DFT results

- rocksalt ZrN: PET-OMAD-S (machine-learned potential) V/N 11.8 Å^3/atom; vs lab value: volume = 11.99 Å³/atom (diffraction)
- Cs2Ru2O9 (R-3m, #166): r²SCAN V/N 20.3 Å^3/atom
- YNi2B2C (I4/mmm, #139): GGA-PBEsol V/N 10.6 Å^3/atom
- RhTeCl (C2/m): r²SCAN+D4 V/N 23.5 Å^3/atom
- RhAs2 (P2_1/c, #14): r²SCAN V/N 17.5 Å^3/atom
- K4ZnAs2 (R-3m, #166), biaxial ε_∥ = +2%, (0001) plane: PET-MAD-S 1.6 (machine-learned potential) V/N 37.4 Å^3/atom; vs lab value: unstrained K4ZnAs2 (R-3m): volume = 36.67 Å³/atom (293 K, diffraction)
- rocksalt PbS: r²SCAN V/N 26.7 Å^3/atom; vs lab value: volume = 26.15 Å³/atom (diffraction)
- Mg2MnO3 (P2/c): r²SCAN+U V/N 9.9 Å^3/atom
- Mg2Si (I4/mmm): GGA-PBE V/N 19.4 Å^3/atom; vs lab value: Mg2Si (Fm-3m): volume = 21.34 Å³/atom (diffraction)
- rock-salt SrTe (Fm-3m): revPBE+D3(BJ) V/N 35.6 Å^3/atom
- Ga2AlBN4 (P-42m, #111), biaxial ε_∥ = +1.5%, (001) plane: PET-OMat-S+D3(BJ) (machine-learned potential) V/N 9.8 Å^3/atom
- hcp La (P63/mmc): PET-OMat-S (machine-learned potential) V/N 37.6 Å^3/atom; vs lab value: La (Fm-3m): volume = 37.30 Å³/atom (diffraction)